First-principles data

YAgTeS (R-3m) was studied in r2SCAN+rVV10, where its phonon free energy at 50 K equals 24 meV atom⁻¹, its phonon free energy at 100 K equals 18 meV atom⁻¹, its phonon free energy at 200 K equals -8 meV atom⁻¹, its phonon free energy at 298 K equals -45 meV atom⁻¹, its phonon free energy at 600 K equals -202 meV atom⁻¹ and its phonon free energy at 1000 K equals -470 meV atom⁻¹.
Ca2TaSbO7 (Imma) was studied in HSE06 hybrid DFT, where its calculated min. direct gap equals 3.02 eV.
strontium scandium hafnium arsenide (Sr2ScHfAs4) (P2/m) was studied in r2SCAN+rVV10, where its intensity reflection coefficient at 450 nm equals 31 %, its intensity reflection coefficient at 550 nm equals 37 %, its intensity reflection coefficient at 633 nm equals 36 % and its intensity reflection coefficient at 650 nm equals 36 %.
NdNiAl (P-62m) was studied in r2SCAN meta-GGA (remark: metallic, and in good metals electrons carry most of the heat), where its B/G equals 2.34, its P-wave velocity VP equals 4.56 km s⁻¹, its transverse sound velocity equals 2.38 km s⁻¹, its vm equals 2.66 km s⁻¹, its θ_Debye equals 296 K and its κL,min equals 0.72 W/m·K.
ilmenite-type ZnTiO3 was studied in r2SCAN+rVV10 with independent particles and HSE06's gap, where its Abbe no. equals 26.1, its polarization-dependent absorption edge shift equals 0.11 eV, its ε∞ (IPA) equals 4.85, its theoretical maximum solar cell efficiency for a film 500 nm thick equals 0.0 % and its α at λ = 589 nm equals 0.00 per μm.
NaLuS2 (R-3m) was studied in PBE0, where its lattice parameter along the a axis equals 3.898 Å and its lattice constant c equals 19.891 Å. In the lab, it shows a = 3.891 Å (X-ray diffraction).
Within r2SCAN+rVV10, the L21 Co2FeSi(100)/α-Al(100) interface, fit 2 is found to have a work per unit area to separate the interface into two free surfaces of 5.42 J/m^2, a minimum interfacial distance of 2.48 Å and a V_CPD of 0.0123 eV.
TlIrP2S7 (C2) was studied in r2SCAN meta-GGA, where its convex hull distance ΔE_hull equals 46 meV atom⁻¹, its E_coh equals 3.72 eV/atom, its density equals 4.33 g/cm^3 and its ΔEf with SOC equals -0.371 eV/atom.
Within GW (G0W0@HSE06), barium copper titanium sulfide (BaCu2TiS4) (I222) (P = 4.5 GPa) is found to have a calculated minimum direct band gap of 1.492 eV.
lithium palladium neptunium sulfide (Li4PdNp3S8) (C2/m) was studied in r2SCAN meta-GGA, where its net magnetization equals 0.12 T and its degree of spin polarisation at the Fermi energy equals 25 %.
Within r2SCAN+rVV10 shifted to the HSE06 gap, Ni2P2Se3S3 (P1) is found to have a calculated offset of the absorption onset above the band gap of 0.03 eV, a direct absorption onset at α = 10 μm⁻¹ of 2.79 eV, a direct-transition absorption coefficient α(589 nm) of 0.00 per μm and a photovoltaic efficiency limit of a 0.5 μm film from direct optical transitions of 8.9 %.
Within r2SCAN meta-GGA, RhInGa2 intermetallic (Cmcm) is found to have an ε″ (interband, 0.5 eV) of 25, an ε″ (interband, 0.75 eV) of 37, an ε″ (interband, 1 eV) of 39, an ε″ (interband, 1.25 eV) of 28, an ε″ (interband, 1.5 eV) of 26 and an ε″ (interband, 2 eV) of 21.